{"compound": "Li5MnN4", "space_group": "Pmmn, no. 59", "method": "HSE06", "calculated energy gap [eV]": 1.97}
{"compound": "gamma-silicon nitride", "space_group": "Fd-3m, no. 227", "system": "at the r2SCAN geometry", "method": "QSGW with the vertex", "calculated energy gap [eV]": 5.90, "measured": "band gap 4.8 eV (cubic spinel, powder, soft X-ray absorption and emission spectroscopy)"}
{"compound": "TiBiSe2", "space_group": "P-6m2, no. 187", "method": "HSE06", "calculated energy gap [eV]": 0.00}
{"compound": "CuMn2GeS4", "space_group": "I-42m, no. 121", "method": "HSE06", "calculated energy gap [eV]": 0.09}
{"compound": "Cs2PuBr5Cl", "space_group": "I4mm", "method": "HSE06", "calculated energy gap [eV]": 2.40}
{"compound": "orthorhombic beryllium silicon nitride", "space_group": "Pna2_1, no. 33", "system": "+1.5% (001) biaxial strain", "method": "r²SCAN", "calculated energy gap [eV]": 5.84}
{"compound": "RuNi5", "space_group": "Amm2", "method": "HSE06", "calculated energy gap [eV]": 0.00}
{"compound": "RbPbVS4", "space_group": "P2_1/m, no. 11", "method": "HSE06", "calculated energy gap [eV]": 2.45}
{"compound": "La3RhPd", "space_group": "P-1, no. 2", "method": "r²SCAN", "calculated energy gap [eV]": 0.00}
{"compound": "Tm(OH)2Cl", "space_group": "P2_1/m, no. 11", "method": "HSE06", "remark": "4f levels left out", "calculated energy gap [eV]": 6.27}
{"compound": "MgY2", "space_group": "I4/mmm", "method": "mTASK", "calculated energy gap [eV]": 0.00}
{"compound": "Cs3MoReO8", "space_group": "R3m", "method": "r²SCAN", "calculated energy gap [eV]": 3.58}
{"compound": "CdSiP2 (cadmium silicon phosphide)", "space_group": "I-42d, no. 122", "system": "under uniaxial strain of +3.6% in the [110] direction, other dimensions fixed", "method": "r2SCAN+D4", "calculated energy gap [eV]": 1.51, "measured": "unstrained CdSiP2 (chalcopyrite, I-42d): band gap 2.2 eV (298 K)"}
{"compound": "CsBe2(BO3)F2 (CBBF)", "space_group": "R32, no. 155", "method": "HSE06", "calculated energy gap [eV]": 7.82, "measured": "optical gap 8.23 eV (UV absorption edge)"}
{"compound": "weberite-type La3NbO7", "space_group": "Pnma, no. 62", "system": "+1.2% (100) biaxial strain", "method": "HSE06", "calculated energy gap [eV]": 4.51, "measured": "unstrained La3NbO7 (phase not stated): band gap 3.9 eV (powder)"}
{"compound": "PbSe2", "space_group": "Pa-3", "system": "(110) surface, 5.1 Å film", "method": "r²SCAN", "calculated energy gap [eV]": 1.40}
{"compound": "Ti2Mn2Fe2GaAl", "space_group": "P-4m2", "method": "HSE06", "calculated energy gap [eV]": 0.00}
{"compound": "YBiTe", "space_group": "P4/nmm", "method": "HSE06", "calculated energy gap [eV]": 0.00}
{"compound": "ZnTi2Se4", "space_group": "Fd-3m, no. 227", "method": "r²SCAN", "calculated energy gap [eV]": 0.00}
{"compound": "Sc4Sb2AsTe", "space_group": "Cmmm, no. 65", "system": "constrained to the Sc4Bi2AsTe lattice", "method": "SG4", "calculated energy gap [eV]": 0.00}
{"compound": "WMoN", "space_group": "Imma", "method": "r2SCAN+SOC", "calculated energy gap [eV]": 0.00}
{"compound": "ZrAgIn2", "space_group": "P4/mmm, no. 123", "method": "r²SCAN", "calculated energy gap [eV]": 0.00}
{"compound": "Hf3Te4S2", "space_group": "P3m1", "method": "HSE06", "calculated energy gap [eV]": 0.00}
{"compound": "HfSn(PO4)2", "space_group": "C2/m", "method": "HSE06", "calculated energy gap [eV]": 5.12}